{"compound": "ZrTiSnS6", "space_group": "Cm", "method": "rVV10", "calculated bandgap [eV]": 0.41}
{"compound": "TiPtSi", "space_group": "F-43m", "method": "HSE06", "calculated bandgap [eV]": 1.67}
{"compound": "mercuric fluoride", "space_group": "Pnma", "system": "+2% [100] uniaxial strain", "method": "HSE06", "calculated bandgap [eV]": 2.68}
{"compound": "Sr2RhCdN", "space_group": "P4/mmm", "system": "+2% [001] uniaxial strain", "method": "HSE06", "calculated bandgap [eV]": 0.00}
{"compound": "ScPd3", "space_group": "P63/mmc", "method": "r2SCAN", "calculated bandgap [eV]": 0.00}
{"compound": "Ag2Si", "space_group": "R-3m", "system": "keeping the Li2Si lattice", "method": "PBEsol", "calculated bandgap [eV]": 0.00}
{"compound": "Pd6Au2Si", "space_group": "Amm2", "method": "HSE06", "calculated bandgap [eV]": 0.00}
{"compound": "CASN", "space_group": "P21", "method": "HSE06", "calculated bandgap [eV]": 4.75, "experiment": "CaAlSiN3 (alloy, Cmc21): band gap = 5.0 eV"}
{"compound": "LiNbO3-type zinc metagermanate", "space_group": "R3c", "method": "HSE06", "calculated bandgap [eV]": 3.71}
{"compound": "MgMo3S4", "space_group": "P-1", "method": "HSE06", "calculated bandgap [eV]": 1.89}
{"compound": "GaAlB6N8", "space_group": "Pmm2", "system": "at 1 GPa", "method": "r2SCAN", "calculated bandgap [eV]": 2.66}
{"compound": "Cs4TeHI", "space_group": "I4mm", "method": "HSEsol", "calculated bandgap [eV]": 2.86}